crystal; space group; system; lab value; functional; remark; cell volume per atom [Å³/atom]
monoclinic Mn₃Pa₂O₈; C2/m; -; -; r2SCAN+U; -; 13
BaCaZnSn; F-43m; -; -; r2SCAN; -; 32
orthorhombic Ca₂FeGaO₅; Pnma; -; volume = 12.31 Å³/atom (diffraction); HSE06; -; 12
rhombohedral MgBeZn₂Te₄; R3m; biaxially strained by -0.8% in the (101̄0) plane; -; r2SCAN+D4; -; 28
rhombohedral RbReCl₆; R3̄; biaxially strained by +0.5% in the (101̄0) plane; -; PBEsol; -; 26
rhombohedral MgNiO₂; R3̄m; -; -; r2SCAN+U; -; 9
orthorhombic KVSi₂O₆; Pnma; -; -; r2SCAN+U+rVV10; -; 14
Nb3C; Pmmn; -; -; r2SCAN; -; 15
rhombohedral Na₂TeBr₆; R3̄; -; -; r2SCAN+rVV10; -; 31
orthorhombic Ba₂Ga₃Si; Fmmm; -; -; r2SCAN; -; 28
tetragonal MoRh₄Pt₄; I4/mmm; -; -; PBEsol; -; 14
tetragonal AlHf₂Ti; P4/mmm; -; -; PBEsol; -; 19
Ba4Mn3ZrO12; R-3m; -; -; r2SCAN+U; -; 13
cubic Fr₂TlBiI₆; Fm3̄m; -; -; r2SCAN+rVV10; -; 50
rhombohedral BaCaCuIn; R3m; -; -; SOGGA11; doubtful: it relaxed to a cell whose proportions differ from the given one's by over 8%; 42
orthorhombic ZnHg₂TeSe₂; Cmc2₁; -; -; PBEsol; -; 28